formula, symmetry, system, method, volume [Å³ per atom], expt.
Cs3Np2Br9, R-3c, -, r²SCAN+U, 40, -
NbIr6Al5, Immm, -, r²SCAN, 14, -
ScAu3Al7, R-3c, -, r²SCAN, 17, -
thallium lead iodide Tl3PbI5, #19, -, r²SCAN+rVV10, 38, -
yttrium technetium silicide YTc4Si2, #65, -, PBEsol, 16, -
Sc6Co5Ga, Immm, -, r²SCAN, 16, -
niobium germanide Nb4Ge3, #55, -, r²SCAN, 17, -
Cd4Mg2TeSSe4, #12, -, r²SCAN, 23, -
calcium silver zirconium fluoride CaAg2ZrF8, #82, -, r²SCAN, 14, -
Sr2Li2AsP, #26, -, PBEsol, 22, -
intermetallic TaNbOs8, #6, -, r²SCAN, 15, -
MgScHf, P4/nmm, -, r²SCAN, 23, -
Fr2ZrS3, Cmcm, -, r²SCAN+rVV10, 34, -
intermetallic Au4InPd7, #215, -, rSCAN, 19, -
sodium silver aluminum fluoride NaAgAlF6, #5, -, SOGGA, 13, -
monoclinic hafnium oxide, -, -, rVV10, 12, volume = 11.53 Å³/atom (diffraction)
intermetallic Sc2HfIr2, #164, -, HSE12s, 20, -
Bi2Mg3Li3CsSe2, #119, -, r²SCAN+rVV10, 27, -
Al4AsSbBi2, #10, pressure: 2 GPa, N12, 22, -
Nb2F5, Im-3m, -, r²SCAN, 13, volume = 13.08 Å³/atom (diffraction)
Ge4Si7C, #156, +1.5% (0001) biaxial strain, PBEsol, 20, -
intermetallic Mo2Rh9Zn, #123, -, r²SCAN, 14, -
nickel tin germanide Ni2SnGe, #187, -, r²SCAN, 15, -
lead tin mercury telluride Pb2Sn2HgTe5, #8, -, PET-MAD-S 1.6 (machine-learned potential), 34, -